Formula, Space group, Case, Theory, Remark, Result, experimental value
Si₁₋ₓGeₓ (x = 0.15625)/Si₁₋ₓGeₓ (x = 0.875) heterojunction on a (001) Ge substrate, -, -, HSE06 + SOC, -, electron barrier from the first layer into the second 0.664 eV; hole barrier from the first layer into the second -0.363 eV; computed first layer's gap 0.510 eV; computed second layer's gap 0.811 eV, -
lanthanum tritelluride (LaTe₃), "Cmcm, orthorhombic", -, HSE06, -, computed band gap with spin-orbit coupling 0.00 eV, "band gap = 0 eV (a metal, no gap)"
Y₃Mg₃Ir₂Ag, "P6̄2m, hexagonal", -, r²SCAN, -, "electrons per atom (filled shells, Y 4d) 2.2; band centre from the Fermi level (filled shells, Y 4d) -2.34 eV; electrons per atom (filled shells, Ir 5d) 8.4; band centre from the Fermi level (filled shells, Ir 5d) -2.42 eV; electrons per atom (filled shells, Ag 4d) 9.8; band centre from the Fermi level (filled shells, Ag 4d) -5.74 eV", -
Ti₃CuAl₃Ge₂, "P6̄2m, hexagonal", -, r²SCAN, -, elastic constant (C11) 222 GPa; elastic constant (C12) 100 GPa; elastic constant (C13) 85.6 GPa; elastic constant (C33) 199 GPa; elastic constant (C44) 92.1 GPa, -
Sc₈C₃NSe₃, "R3̄m, rhombohedral", -, r²SCAN, -, reflectance (450 nm) 36 %; reflectance (550 nm) 35 %; reflectance (633 nm) 34 %; reflectance (650 nm) 34 %, -
Nb₂MoTe₄, "P6₁, hexagonal", -, r2SCAN+rVV10, -, formation energy -0.43 eV per atom, -
Hf₄CuC₃, "P6₃/mmc, hexagonal", -, r²SCAN, -, plasma frequency 3.10 eV; rms Fermi velocity 3.60 ×10⁵ m/s; resistivity times mean free path 19.8 ×10⁻¹⁶ Ω m²; lowest plasma frequency 2.85 eV; highest plasma frequency 3.22 eV; resistivity times mean free path along best axis 18.0 ×10⁻¹⁶ Ω m², -
Cd₃SnTe₄, "I4̄2m, tetragonal", -, PBEsol, -, lowest optical phonon at the zone centre (negative if imaginary) 24.17 cm⁻¹, -
Y₂HfInN, "P4/mmm, tetragonal", -, r²SCAN, -, absorption of a small sphere in water (400 to 700 nm) 15 μm²/μm³; absorption of a small sphere in water (700 to 1350 nm) 3.8 μm²/μm³, -
LaRhGe3, I4mm, -, r²SCAN, -, absorption of a small sphere in water (400 to 700 nm) 13 μm²/μm³; absorption of a small sphere in water (700 to 1350 nm) 4.4 μm²/μm³, -
Mg₅Ti₂Nb₂C₃O₆, "P3̄m1, trigonal", -, "r2SCAN, with faces that a learned potential relaxed and DFT didn't", -, "formation energy of a 5 nm particle, from slabs that a learned potential relaxed and DFT didn't -2.073 eV per atom", -
Mg₃Pt₄Al, "P4/mmm, tetragonal", -, r²SCAN, -, unscreened plasma energy of free electrons 6.10 eV; lowest plasmon 18.08 eV; plasmonic quality −ε1/ε2 at 633 nm 0.53; sunlight absorbed by an opaque piece 33 %; daylight through a 10 nm film 30 %; width of hyperbolic range 0.00 eV, -
BeGeN₂, "P4̄m2, tetragonal", temperature: 300, r²SCAN, -, lattice thermal conductivity in its best direction at 300 K by the Boltzmann equation in r2SCAN 140.68 W/(m K); mean lattice thermal conductivity with one isotope of each element at 300 K by the Boltzmann equation in r2SCAN 160.76 W/(m K); share of the heat-carrying phonons' scattering that is by four-phonon collisions at 300 K by the Boltzmann equation in r2SCAN 1.6 %; free path beyond which half of the heat is carried at 300 K by the Boltzmann equation in r2SCAN 141.0 nm; lattice thermal conductivity along a at 300 K by the Boltzmann equation in r2SCAN 140.68 W/(m K); lattice thermal conductivity along b at 300 K by the Boltzmann equation in r2SCAN 140.68 W/(m K), -
niobium oxide diiodide (NbOI₂), "C2, monoclinic", -, r2SCAN and r2SCAN+rVV10, -, static dielectric constant 13.7, -
a-Ge₈Se₅₀Te₄₂, -, -, r2SCAN+rVV10, a learned potential made the glass; this method failed its lab check; its conductivities tend to be low, Allen-Feldman thermal conductivity (600 K) 0.136 W/(m K), -
SrMoSiO₆, "P1̄, triclinic", -, r²SCAN, -, formation energy -2.81 eV per atom, -
zircon (ZrSiO₄), -, P–P complex (P(Si)–P(Si)), HSE06, some electrons of P_Si–P_Si(-4) may be the host's own; P_Si–P_Si(-4) may not be converged; some electrons of P_Si(-3) may be the host's own, binding energy (positive if they attract) (P_Si(-3) + P_Si(-1) → P_Si–P_Si(-4)) -0.03 eV, -
ErIrGe, "Pnma, orthorhombic", -, r²SCAN, -, shear modulus 74 GPa; Young's modulus 190 GPa, -
RbMg₄Mn₆O₁₅, "Im3̄m, cubic", -, r2SCAN+U, -, net magnetic moment 0.81 μB per atom, -
Cd4Te3S, Pmm2, "Li on Cd's site, site 1b at 0 0.5 0.06, in the growth that favours it most", r2SCAN+rVV10 with HSE06 band edges, -, formation energy with Fermi level in mid gap 0.28 eV, -
SrHfAs₂, "R3m, rhombohedral", -, r2SCAN+rVV10, -, quadrupole coupling size (Hf) 534 MHz; highest NQR line (Hf) 114 MHz, -
ScHfPt, "Pnma, orthorhombic", -, r²SCAN, -, states at the Fermi level 0.55 per eV per atom, -
GdCuO₃, "R3̄c, rhombohedral", -, r²SCAN, -, energy above hull 44 meV/atom; cohesive energy 5.49 eV/atom; density 8.24 g/cm³, -
V₆ZnSn, "P4/mmm, tetragonal", -, r²SCAN, -, formation energy -0.10 eV per atom, -
Y₈Si₁₁, "Imm2, orthorhombic", -, r²SCAN, -, superconducting gap 0.018 meV; London penetration depth 86 nm; coherence length 3200 nm; Sommerfeld coefficient with phonon enhancement 23 mJ/(K² mol of formula units); states of both spins at Fermi level 0.38 per eV per atom; plasma energy 2.7 eV, -
Pd₃Au₃Zn₂, "P6̄2m, hexagonal", -, r²SCAN, -, bulk modulus 154 GPa, -
ordered CdSe₀.₂₅S₀.₇₅, "R3m, rhombohedral", -, HSE06 + SOC, -, "undoped conductivity over relaxation time (a, 900 K) 0.00021 ×10¹⁸ per Ω m s; undoped conductivity over relaxation time (c, 900 K) 0.00016 ×10¹⁸ per Ω m s", -
scandium monotelluride (ScTe), "P6₃/mmc, hexagonal", -, r²SCAN, -, shear modulus 34 GPa; Young's modulus 88 GPa, -
wurtzite ZnTe, P63mc, electrons, HSE06 + SOC, -, highest power factor over relaxation time (300 K) 19 ×10¹⁰ W/(m K² s); highest power factor over relaxation time (600 K) 70 ×10¹⁰ W/(m K² s); highest power factor over relaxation time (900 K) 130 ×10¹⁰ W/(m K² s), -
NaLa₂InSe₄, "P2/m, monoclinic", -, r2SCAN+rVV10, -, energy above hull 77 meV/atom; cohesive energy 4.64 eV/atom; density 5.06 g/cm³, -
Ti2V3Cr, R-3m, -, r²SCAN, -, mean Bader basin volume (Ti) 11.9 Å³; mean Bader basin volume (V) 15.6 Å³; mean Bader basin volume (Cr) 17.8 Å³, -
Mn3Sn, Fm-3m, 119Sn Mössbauer spectrum, r²SCAN, -, isomer shift against CaSnO3 or SnO2 (Sn) 1.48 mm/s; quadrupole splitting (Sn) 0.00 mm/s, -